Simulation summary

crystal & space group & case & functional & remark & result & observed \\
\hline
NaTlO & R3̄m, no. 166 & - & rev-vdW-DF2 & - & lowest optical phonon at the zone centre (negative if imaginary) 33.26 cm⁻¹ & - \\
HfCuSi2 & P4/nmm & +2.4% biaxial strain in the (001) plane & PET-OMat-S (machine-learned potential) & - & lowest optical phonon at the zone centre (negative if imaginary) 94.15 cm⁻¹ & - \\
Sr2AlNbO6 & Fm-3m & - & SOGGA & - & lowest optical phonon at the zone centre (negative if imaginary) -28.27 cm⁻¹ & - \\
ordered CdGeAs₀.₅P₁.₅ & C2, no. 5 & +2% strain along the [100] axis, no transverse cell relaxation & HSE06 hybrid DFT & - & lowest optical phonon at the zone centre (negative if imaginary) 63.30 cm⁻¹ & - \\
A15 V₃Sb & Pm3̄n, no. 223 & - & HSE06 hybrid DFT & - & lowest optical phonon at the zone centre (negative if imaginary) -70.74 cm⁻¹ & - \\
Sc₃Zr₂TiCo₆ & Cmmm, no. 65 & -1.2% (001) biaxial strain & DFT (PBEsol) & - & lowest optical phonon at the zone centre (negative if imaginary) 105.2 cm⁻¹ & - \\
Cu2NiSiO4 & P2/m & - & DFT (PBEsol) & - & lowest optical phonon at the zone centre (negative if imaginary) 84.90 cm⁻¹ & - \\
copper chromium diselenide & R3m, no. 160 & - & PET-OMat-S (machine-learned potential) & - & lowest optical phonon at the zone centre (negative if imaginary) 75.29 cm⁻¹ & - \\
ordered Mg₀.₂₅Cd₀.₂₅Hg₀.₅Se & I4̄2m, no. 121 & - & DFT (PBEsol) & - & lowest optical phonon at the zone centre (negative if imaginary) 23.30 cm⁻¹ & - \\
Sc₄TiVNi₆ & C2/m, no. 12 & at 15 GPa & PET-OMAD-S (machine-learned potential) & - & lowest optical phonon at the zone centre (negative if imaginary) 61.24 cm⁻¹ & - \\
Cu₂FeSiS₄ & I4̄2m, no. 121 & - & SevenNet-l3i5 (machine-learned potential) & not the ground state & lowest optical phonon at the zone centre (negative if imaginary) 77.56 cm⁻¹ & - \\
TaMoCo₄ & F4̄3m, no. 216 & - & SevenNet-l3i5 (machine-learned potential) & - & lowest optical phonon at the zone centre (negative if imaginary) 54.47 cm⁻¹ & - \\
Pb₅SnS₅Te & P3m1, no. 156 & -1% (112̄0) biaxial strain & rVV10 & - & lowest optical phonon at the zone centre (negative if imaginary) 21.38 cm⁻¹ & - \\
CsLiZnF6 & P312 & on the lattice of CsLiHgF6 & HSE06 hybrid DFT & - & lowest optical phonon at the zone centre (negative if imaginary) -446.6 cm⁻¹ & - \\
Ti₂Nb₂Ru & I4/mmm, no. 139 & - & HSE06 hybrid DFT & - & lowest optical phonon at the zone centre (negative if imaginary) 90.14 cm⁻¹ & - \\
ZrV₂C₂ & Immm, no. 71 & - & DFT (PBEsol) & - & lowest optical phonon at the zone centre (negative if imaginary) 187.5 cm⁻¹ & - \\
V₄FeW₃ & Im3̄m, no. 229 & [110]–[001] shear strain: +3.6% & HSE06 hybrid DFT & - & lowest optical phonon at the zone centre (negative if imaginary) 124.5 cm⁻¹ & - \\
MgAg₂SiS₄ & I4̄, no. 82 & - & r2SCAN meta-GGA & - & lowest optical phonon at the zone centre (negative if imaginary) 31.79 cm⁻¹; mean lattice thermal conductivity at 300 K 0.790 W/(m K); lattice thermal conductivity across the c axis at 300 K 0.809 W/(m K); lattice thermal conductivity along the c axis at 300 K 0.750 W/(m K); mean lattice thermal conductivity at 300 K with a single isotope of each element 0.793 W/(m K) & - \\
B₃N₂P & I4̄m2, no. 119 & at 3 GPa & r2SCAN meta-GGA & - & lowest optical phonon at the zone centre (negative if imaginary) 368.5 cm⁻¹ & - \\
Ga3BP4 & P-4m2 & - & GFN1-xTB (tight binding) & - & lowest optical phonon at the zone centre (negative if imaginary) 73.85 cm⁻¹ & - \\
Ti₃RuCN₃ & R3m, no. 160 & - & DFT (PBEsol) & - & lowest optical phonon at the zone centre (negative if imaginary) 65.71 cm⁻¹ & - \\
NbAu₂ & P6/mmm, no. 191 & at 12 GPa & optB88-vdW & - & lowest optical phonon at the zone centre (negative if imaginary) 55.15 cm⁻¹ & - \\
Ta₃TiV₂Pt₂ & I4mm, no. 107 & - & MACE-MPA-0 (machine-learned potential) & - & lowest optical phonon at the zone centre (negative if imaginary) -52.98 cm⁻¹ & - \\
CdZn₅Se₆ & P4̄m2, no. 115 & - & r2SCAN meta-GGA & - & lowest optical phonon at the zone centre (negative if imaginary) 38.30 cm⁻¹; mean lattice thermal conductivity at 300 K 8.348 W/(m K); lattice thermal conductivity across the c axis at 300 K 9.495 W/(m K); lattice thermal conductivity along the c axis at 300 K 6.053 W/(m K); mean lattice thermal conductivity at 300 K with a single isotope of each element 8.650 W/(m K) & CdZn5Se6 (alloy, F-43m): thermal conductivity = 3.946 W/(m K) (295 K, photopyroelectric diffusivity and effusivity) \\